DFT results

According to r²SCAN+U, PbNi2ScO6 (R3, No. 146) has an energy above hull of 56 meV/atom, a states at Fermi level of 0.18 per eV per atom, an unenhanced Sommerfeld coefficient of 4.3 mJ/(mol K²), a density of 7.01 g/cm³ and a formation energy with spin-orbit coupling of -1.731 eV/atom.

At the r²SCAN level, Mg2HfIn (P4/mmm, No. 123) shows an energy above hull of 2 meV/atom, a cohesive energy of 3.18 eV/atom, a states at Fermi level of 0.40 per eV per atom, an unenhanced Sommerfeld coefficient of 3.76 mJ/(mol K²), a density of 6.75 g/cm³ and a formation energy with spin-orbit coupling of -0.138 eV/atom.

According to r²SCAN, Lu2Ni17 (P6_3/mmc, No. 194) has an energy above hull of 11 meV/atom, a cohesive energy of 4.80 eV/atom, a states at Fermi level of 1.01 per eV per atom, an unenhanced Sommerfeld coefficient of 45.2 mJ/(mol K²) and a density of 9.80 g/cm³. Experiment gives it a density of 9.591 g/cm³ (from lattice constants).

According to r²SCAN, Er2CuGe6 (Amm2, No. 38) has an energy above hull of 69 meV/atom, a states at Fermi level of 0.21 per eV per atom, an unenhanced Sommerfeld coefficient of 4.41 mJ/(mol K²) and a density of 8.09 g/cm³.

According to r²SCAN, VMnCo4Ga2 (R-3m, No. 166) has an energy above hull of 0.0 meV/atom, a cohesive energy of 4.36 eV/atom, a states at Fermi level of 0.38 per eV per atom, an unenhanced Sommerfeld coefficient of 7.12 mJ/(mol K²) and a density of 8.53 g/cm³.

According to r²SCAN, V6Cr5Al (Immm) has an energy above hull of 66 meV/atom, a cohesive energy of 4.11 eV/atom, a states at Fermi level of 0.90 per eV per atom, an unenhanced Sommerfeld coefficient of 25.6 mJ/(mol K²) and a density of 6.35 g/cm³.

According to r²SCAN, PdPt6B3 (P1, No. 1) has an energy above hull of 67 meV/atom, a cohesive energy of 5.89 eV/atom, a states at Fermi level of 0.37 per eV per atom, an unenhanced Sommerfeld coefficient of 8.8 mJ/(mol K²), a density of 15.98 g/cm³ and a formation energy with spin-orbit coupling of -0.179 eV/atom.

According to r²SCAN, RuPtZnAl (F-43m, No. 216) has an energy above hull of 28 meV/atom, a cohesive energy of 4.94 eV/atom, a states at Fermi level of 0.27 per eV per atom, an unenhanced Sommerfeld coefficient of 2.56 mJ/(mol K²), a density of 11.88 g/cm³ and a formation energy with spin-orbit coupling of -0.666 eV/atom.

At the r²SCAN level, MgPd6In (P-6m2, No. 187) shows an energy above hull of 24 meV/atom, a cohesive energy of 4.05 eV/atom, a states at Fermi level of 0.85 per eV per atom, an unenhanced Sommerfeld coefficient of 16.16 mJ/(mol K²) and a density of 10.31 g/cm³.

According to r²SCAN, Co2SnP (Pmmn, No. 59) has an energy above hull of 45 meV/atom, a cohesive energy of 4.32 eV/atom, a states at Fermi level of 0.42 per eV per atom, an unenhanced Sommerfeld coefficient of 4.00 mJ/(mol K²), a density of 8.06 g/cm³ and a formation energy with spin-orbit coupling of -0.296 eV/atom.

According to r²SCAN, NbPt9In2 (P4/mmm, No. 123) has an energy above hull of 0.0 meV/atom, a cohesive energy of 5.77 eV/atom, a states at Fermi level of 0.38 per eV per atom, an unenhanced Sommerfeld coefficient of 10.7 mJ/(mol K²), a density of 17.97 g/cm³ and a formation energy with spin-orbit coupling of -0.541 eV/atom.

According to r²SCAN, Ni3Ga (P6_3/mmc, No. 194) has an energy above hull of 14 meV/atom, a cohesive energy of 4.46 eV/atom, a states at Fermi level of 0.69 per eV per atom, an unenhanced Sommerfeld coefficient of 6.52 mJ/(mol K²) and a density of 9.20 g/cm³. In experiments on Ni3Ga (Cu3Au type, Pm-3m), the Sommerfeld coefficient is 24 mJ/(mol K²).

At the r²SCAN level, CaAu4Al (Cmcm, No. 63) shows an energy above hull of 80 meV/atom, a cohesive energy of 3.75 eV/atom, a states at Fermi level of 0.27 per eV per atom, an unenhanced Sommerfeld coefficient of 3.84 mJ/(mol K²), a density of 12.17 g/cm³ and a formation energy with spin-orbit coupling of -0.528 eV/atom.

According to r²SCAN, HfTiAl (P6_3/mmc, No. 194) has an energy above hull of 19 meV/atom, a cohesive energy of 5.22 eV/atom, a states at Fermi level of 0.86 per eV per atom, an unenhanced Sommerfeld coefficient of 6.06 mJ/(mol K²), a density of 7.75 g/cm³ and a formation energy with spin-orbit coupling of -0.343 eV/atom.

At the r²SCAN+rVV10 level, PdTiSe4 (P2/m, No. 10) shows an energy above hull of 72 meV/atom, a cohesive energy of 4.10 eV/atom, a states at Fermi level of 0.25 per eV per atom, an unenhanced Sommerfeld coefficient of 3.48 mJ/(mol K²) and a density of 5.84 g/cm³.

At the r²SCAN level, PdTe (R3m, No. 160) shows an energy above hull of 5 meV/atom, a cohesive energy of 3.55 eV/atom, a states at Fermi level of 0.42 per eV per atom, an unenhanced Sommerfeld coefficient of 1.98 mJ/(mol K²), a density of 8.55 g/cm³ and a formation energy with spin-orbit coupling of -0.359 eV/atom. As measured, PdTe (P63/mmc) has a cohesive energy of 626 kJ/mol (heats of formation), a Sommerfeld coefficient of 6.3 mJ/(mol K²) (below 10 K, from the heat capacity, on a polycrystal) and a formation enthalpy of -9 kcal/mol (298 K). As measured, PdTe (kotulskite, nickeline type, P63/mmc) has a density of 9.18 g/cm³.

At the r²SCAN level, LiCuPdF6 (P4_2nm, No. 102) shows an energy above hull of 20 meV/atom, a cohesive energy of 3.62 eV/atom, a states at Fermi level of 0.16 per eV per atom, an unenhanced Sommerfeld coefficient of 3.33 mJ/(mol K²) and a density of 4.69 g/cm³.

At the r²SCAN level, La2RuRhP2O2 (P-4m2, No. 115) shows an energy above hull of 0.0 meV/atom, a cohesive energy of 6.30 eV/atom, a states at Fermi level of 0.15 per eV per atom, an unenhanced Sommerfeld coefficient of 2.80 mJ/(mol K²) and a density of 6.89 g/cm³.

At the r²SCAN level, Sr2AuSn (P4/mmm, No. 123) shows an energy above hull of 85 meV/atom, a cohesive energy of 3.29 eV/atom, a states at Fermi level of 0.46 per eV per atom, an unenhanced Sommerfeld coefficient of 4.28 mJ/(mol K²), a density of 6.66 g/cm³ and a formation energy with spin-orbit coupling of -0.712 eV/atom.

At the r²SCAN level, Ru5AuAl6 (Immm, No. 71) shows an energy above hull of 0.0 meV/atom, a cohesive energy of 5.44 eV/atom, a states at Fermi level of 0.31 per eV per atom, an unenhanced Sommerfeld coefficient of 8.8 mJ/(mol K²), a density of 8.83 g/cm³ and a formation energy with spin-orbit coupling of -0.740 eV/atom.

At the r²SCAN+rVV10 level, CsScCl3 (P6_3/mmc, No. 194) shows an energy above hull of 4 meV/atom, a cohesive energy of 4.16 eV/atom, a states at Fermi level of 0.34 per eV per atom, an unenhanced Sommerfeld coefficient of 4.00 mJ/(mol K²) and a density of 3.40 g/cm³.

According to r²SCAN, Zr2PdGa2 (P4/mbm, No. 127) has an energy above hull of 12 meV/atom, a cohesive energy of 5.00 eV/atom, a states at Fermi level of 0.42 per eV per atom, an unenhanced Sommerfeld coefficient of 5.00 mJ/(mol K²) and a density of 7.91 g/cm³.

According to r²SCAN, Sc2CO (Pmmn, No. 59) has an energy above hull of 24 meV/atom, a cohesive energy of 6.75 eV/atom, a states at Fermi level of 0.02 per eV per atom, an unenhanced Sommerfeld coefficient of 0.20 mJ/(mol K²) and a density of 4.09 g/cm³.

At the r²SCAN level, La2PdAl10 (I4/mmm, No. 139) shows an energy above hull of 0.0 meV/atom, a cohesive energy of 4.17 eV/atom, a states at Fermi level of 0.25 per eV per atom, an unenhanced Sommerfeld coefficient of 7.5 mJ/(mol K²) and a density of 4.13 g/cm³.

According to r²SCAN, NaCu2PdCl6 (R-3, No. 148) has an energy above hull of 63 meV/atom, a cohesive energy of 2.99 eV/atom, a states at Fermi level of 0.42 per eV per atom, an unenhanced Sommerfeld coefficient of 9.9 mJ/(mol K²) and a density of 3.50 g/cm³.

At the r²SCAN level, AgAu2In2 (Pmmn, No. 59) shows an energy above hull of 31 meV/atom, a cohesive energy of 3.10 eV/atom, a states at Fermi level of 0.30 per eV per atom, an unenhanced Sommerfeld coefficient of 3.55 mJ/(mol K²), a density of 11.52 g/cm³ and a formation energy with spin-orbit coupling of -0.202 eV/atom.

At the r²SCAN level, Sr2Ni3AgSb4 (P-4m2) shows an energy above hull of 56 meV/atom, a cohesive energy of 3.60 eV/atom, a states at Fermi level of 0.45 per eV per atom, an unenhanced Sommerfeld coefficient of 10.5 mJ/(mol K²), a density of 7.20 g/cm³ and a formation energy with spin-orbit coupling of -0.543 eV/atom.

According to r²SCAN, Cs5PtAu2 (Pbam, No. 55) has an energy above hull of 39 meV/atom, a cohesive energy of 2.20 eV/atom, a states at Fermi level of 0.60 per eV per atom, an unenhanced Sommerfeld coefficient of 11.28 mJ/(mol K²), a density of 5.73 g/cm³ and a formation energy with spin-orbit coupling of -0.157 eV/atom.

According to r²SCAN, CeCu6O8Cl (Fm-3m, No. 225) has an energy above hull of 0.0 meV/atom, a cohesive energy of 4.53 eV/atom, a states at Fermi level of 0.09 per eV per atom, an unenhanced Sommerfeld coefficient of 3.4 mJ/(mol K²) and a density of 5.72 g/cm³.

According to r²SCAN, Ti2FeNiPt2Al2 (P-4m2, No. 115) has an energy above hull of 0.0 meV/atom, a cohesive energy of 5.47 eV/atom, a states at Fermi level of 0.51 per eV per atom, an unenhanced Sommerfeld coefficient of 9.52 mJ/(mol K²), a density of 9.76 g/cm³ and a formation energy with spin-orbit coupling of -0.810 eV/atom.

According to r²SCAN, FePt9Ga2 (P4/mmm) has an energy above hull of 12 meV/atom, a cohesive energy of 5.53 eV/atom, a states at Fermi level of 0.64 per eV per atom, an unenhanced Sommerfeld coefficient of 18.1 mJ/(mol K²), a density of 18.19 g/cm³ and a formation energy with spin-orbit coupling of -0.380 eV/atom.

At the r²SCAN level, ordered Sc3PSe1.5S0.5 (C2/m, No. 12) shows an energy above hull of 15 meV/atom, a cohesive energy of 5.35 eV/atom, a states at Fermi level of 0.39 per eV per atom, an unenhanced Sommerfeld coefficient of 5.58 mJ/(mol K²) and a density of 4.28 g/cm³.